Simulation summary

We ran r2SCAN on orthorhombic MgGa3Al [Cmce, no. 64] and found that its formation energy is 0.0 eV/atom.
When H2 (P63/mmc) at ambient pressure is measured, the band gap is 14.5 eV (vacuum-ultraviolet absorption). We ran r2SCAN on H [I4/mmm] (at 3 GPa) and found that its calculated minimum vertical band gap is 9.157 eV.
When triclinic C19H16N2O [P-1, no. 2] is calculated with r2SCAN+rVV10, the electron effective mass at 16° from the normal to the bc plane is 5.1 mₑ, the electron effective mass m* along a direction tilted 12° from the reciprocal axis b* is 17 mₑ and the electron effective mass at 18° from the c axis is 20 mₑ.
When tetragonal BaNi4In6 [I-42m, no. 121] is calculated with r2SCAN, the unscreened Drude ħω_p is 1.53 eV, the lowest unscreened intraband plasma energy over electric-field directions is 1.37 eV, the lowest plasmon frequency is 11.69 eV, the percentage of solar radiation absorbed by an opaque slab is 42 %, the visible transmittance T_vis at a film thickness of 10 nm is 17 % and the width of the hyperbolic region is 0.00 eV.
We ran r2SCAN on M'-type TbTaO4 (at 300 kelvin) and found that its frequency below which phonons contribute 50% of κL in 100 nm grains is 85 cm^-1 and its frequency below which phonons contribute 90% of κL in 100 nm grains is 357 cm^-1.
When cubic BAs [F-43m] (+2% biaxial strain in the (110) plane, other dimensions held) is calculated with PBEsol, the strain energy per atom is 12.01 meV/atom and the average in-plane normal stress (+ tensile, − compressive) is 6.828 GPa.
When Fr2LiAs [Cmcm] is calculated with HSE06, the calculated energy band gap is 0.9 eV.
When Mg2ZnBi2 [Ibam] is calculated with r2SCAN+rVV10, the ħω_p is 2.30 eV, the root-mean-square Fermi velocity is 5.72 ×10⁵ m/s, the ρλ is 57.0 ×10⁻¹⁶ Ω m², the minimum plasma energy ħω_p is 1.92 eV, the Drude plasma energy (maximum over directions) is 2.68 eV and the ρλ product along the best axis is 42.8 ×10⁻¹⁶ Ω m².
When monoclinic Co4PdFe [Cm, no. 8] is calculated with PBEsol, the mean atomic volume is 11 A^3/atom.
When orthorhombic La3Rh3Ga2 [Cmcm, no. 63] is calculated with r2SCAN, the unscreened Drude ħω_p is 2.59 eV, the lowest unscreened intraband plasma energy over electric-field directions is 1.66 eV, the lowest plasmon frequency is 12.80 eV, the percentage of solar radiation absorbed by an opaque slab is 41 %, the visible transmittance T_vis at a film thickness of 10 nm is 24 % and the width of the hyperbolic region is 0.00 eV.
When a neutral La vacancy in LaAl3(BO3)4 [R32] (La-rich) is calculated with r2SCAN, the ΔEf is 14.5 eV.
We ran HSE06, as a correction to r2SCAN+rVV10 on the (010) facet of orthorhombic LaPrCr2O6 [Pmc21, no. 26] (remark: 4f levels left out) and found that its surface ionisation potential at the HSE06 level is 6.19 eV and its depth of the HSE06 conduction band minimum below the vacuum level is 1.77 eV.
When tetragonal BaRuGaP [P4/nmm, no. 129] is calculated with r2SCAN, the minimum Ru–P interatomic distance is 2.32 angstrom, the smallest gallium–gallium separation d_min is 2.83 angstrom and the minimum Ba–P interatomic distance is 3.34 angstrom.
When hexagonal Zr2Ta3Ir [P63/mmc, no. 194] is calculated with r2SCAN, the ħω_p is 3.27 eV, the root-mean-square Fermi velocity is 3.61 ×10⁵ m/s, the ρλ is 18.1 ×10⁻¹⁶ Ω m², the minimum plasma energy ħω_p is 3.16 eV, the Drude plasma energy (maximum over directions) is 3.48 eV and the ρλ product along the best axis is 15.8 ×10⁻¹⁶ Ω m².
When Ti3Si2 [P4/mbm] is calculated with r2SCAN, the ω_max is 463 cm^-1, the mean phonon frequency is 277 cm^-1, the equivalent Debye temperature for the first phonon frequency moment is 531 K, the width of the largest phonon bandgap is 36 cm^-1, the zero-point energy is 51.5 meV/atom and the specific heat at constant volume at 298 K is 0.534 J/g·K.
Experimentally, CuCNS (Pbca) has a volume of 16.53 Å³/atom (diffraction). When hexagonal CuCNS [P63mc, no. 186] is calculated with r2SCAN-L, the mean atomic volume is 17 A^3/atom.
When orthorhombic TiV5Ru6 [Immm, no. 71] is calculated with r2SCAN, the Vzz(Ti) is -0.18 ×10²¹ V/m², the quadrupole asymmetry parameter for titanium is 0.56, the magnitude of the Ti quadrupole coupling constant is 1.10 MHz and the highest zero-field quadrupole resonance frequency of the Ti nuclei is 0.227 MHz.
When orthorhombic Fe14CoGa [Cmmm, no. 65] is calculated with r2SCAN, the calculated energy band gap is 0.0 eV.
When monoclinic Ca3Ce2TiP6 [C2/m, no. 12] is calculated with HSE06, the calculated energy band gap is 0.6 eV.
When NaMnCl3 [R-3] (+1.5% biaxial strain in the (11-20) plane) is calculated with r2SCAN (remark: without LO-TO splitting), the highest-frequency Γ mode without LO–TO splitting is 240 cm^-1.
We ran r2SCAN + SOC on Sc2Co3Ir [P63/mmc] and found that its cobalt orbital moment m_orb for S ∥ c is 0.074 μ_B, its Sc orbital moment for magnetization along the a axis is -0.005 μ_B and its Co orbital moment for magnetization along the a axis is 0.061 μ_B.
When interstitial Rb in Rb2WO4 [C2/m] is calculated with r2SCAN with HSE06 band edges (remark: further charges may be stable), the FWHM at room temperature of the luminescence from hole capture by a centre of charge 0 is 0.77 eV.
When rhombohedral Tl2GeTe3O12 [R-3m, no. 166] is calculated with r2SCAN, the electronic band gap at the r2SCAN level without SOC is 1.81 eV.
When La5Ga2Al [I4/mcm] is calculated with r2SCAN, the Bader volume averaged over La sites is 28.9 Å3, the Bader volume averaged over Ga sites is 31.0 Å3 and the Bader volume averaged over Al sites is 37.6 Å3.